Simulation summary

HSE06 run on AlGaZnTe₄ in I4̄, No. 82 finished: calculated minimum direct band gap = 2.47 eV
PBE run on TiSiO₄ in P4̄2₁m, No. 113 finished: mean high-frequency relative permittivity = 5.890, orientationally averaged refractive index in the long-wavelength limit = 2.427
r2SCAN run on CrMnRbSe₂ in Cccm, No. 66 finished: net magnetization = 0.00 μB per atom
PET-MAD-S 1.6+D3(BJ) (machine-learned potential) run on ordered InSe₀.₅S₀.₅ in R3m, No. 160, freestanding sheet, layer count 2 finished: cleavage energy Ecl = 0.30 J m-2
PET-OMAD-S (machine-learned potential) run on Hf in Fm3̄m, No. 225 finished: Hill shear modulus = 29.95 GPa, VRH-averaged elastic modulus E = 82.37 GPa, elastic constant C11 = 124.7 GPa, elastic constant C12 = 102.7 GPa, elastic constant C44 = 56.91 GPa, Poisson's ratio from the Hill-averaged bulk and shear moduli = 0.375 [experimental value: Hf (P63/mmc): shear modulus = 55.8 GPa (single crystal, Hill average of measured single-crystal constants), Young's modulus = 137.9 GPa, Poisson's ratio = 0.28 (Voigt-Reuss-Hill average from elastic constants)]
PBE+D3(BJ) run on ordered WS₁.₅Se₀.₅ in P3m1, No. 156 finished: electron effective mass m* = 0.50 mₑ
r²SCAN+rVV10 run on Sr₂CrB₂O₆ in C2/m, No. 12 finished: bulk modulus K = 87 GPa
PBE run on Ni₂SiO₄ in Fd3̄m, No. 227 finished: formation energy from the elements = -1.50 eV per atom [experimental value: formation enthalpy = -328 kcal/mol (spinel, 298 K)]
PBEsol run on CuZrSi in P6₃/mmc, No. 194 finished: net magnetization = 0.00 μB per atom
r2SCAN run on Ba3Nb4O12 in Im-3m finished: net magnetization = 0.00 μB per atom
PBE run on AgMnF6 in P-1 finished: largest local moment = 2.20 Bohr magnetons, magnetization = 0.21 T, energy change from FM to the most stable non-FM ordering = 90 meV per magnetic atom
G₀W₀@r²SCAN run on BaB₂O₄ in P2₁/c, No. 14, start: r²SCAN finished: min. Eg^dir (G0W0, r2SCAN start) = 8.53 eV, difference between the direct and fundamental band gaps (G0W0 from r2SCAN) = 0.06 eV
PBEsol run on MoTiN in P3m1, No. 156 finished: direction-averaged ρλ = 11.32 10⁻¹⁶ Ω m², resistivity–mean free path product in the basal plane = 11.72 10⁻¹⁶ Ω m², ρ0 × λ (∥ c) = 10.59 10⁻¹⁶ Ω m², Poisson's ratio from the Hill-averaged bulk and shear moduli = 0.270, vL (polycrystal) = 7.630 km/s, aggregate shear-wave velocity VS = 4.283 km/s
PET-OMat-S (machine-learned potential) run on CuAu-I Ga₀.₅Al₀.₅As finished: orientation-averaged phonon thermal conductivity at 300 K = 33.66 W m-1 K-1, κL (⊥ c, 300 K) = 34.62 W m-1 K-1, lattice thermal conductivity parallel to c (300 K) = 31.73 W m-1 K-1, mean κ_lat of the monoisotopic crystal at T = 300 K = 34.16 W m-1 K-1 [experimental value: Ga0.5Al0.5As (alloy, F-43m): thermal conductivity = 11 W/(m K) (alloy)]
PBE+D4 run on cadmoselite (CdSe) finished: volume per atom = 29.0 Å^3/atom [experimental value: volume = 28.05 Å³/atom (diffraction)]
r2SCAN run on L12 Sn₃La in Pm3̄m, No. 221 finished: N(E) within ~0.4 eV of EF = 0.527 states/eV per atom
PBE run on SnHf₃S₈ in I4̄2m, No. 121 finished: reciprocal of the direction-averaged inverse hole effective mass = 0.597 mₑ
r2SCAN run on Ta₂CuNaN₄ in P3̄m1, No. 164 finished: formation energy from the elements = -0.91 eV per atom
PBEsol run on CdCa in Pm3̄m, No. 221, using the SrCd cell parameters finished: resistivity ρ at 300 K = 16.6 micro-ohm cm
HSE06 run on InB₅O₁₀H₂ in C2, No. 5 finished: calculated band gap = 6.65 eV
PBE run on Mo₃Ta₂B₄ in P6̄m2, No. 187 finished: formation energy from the elements = -0.56 eV per atom
r2SCAN run on Nb₂LaO₆ in Pmma, No. 51 finished: volume per atom = 13.9 Å^3/atom
r²SCAN+rVV10 run on PdBr4Cl2 in Immm finished: mass per unit volume = 4.14 g/cc, atomization energy per atom = 2.05 eV per atom, D(EF) = 0.50 per eV per atom
r²SCAN+rVV10 run on Zn₃Mo₂B₂ in Cmmm, No. 65 finished: formation energy from the elements = -0.21 eV per atom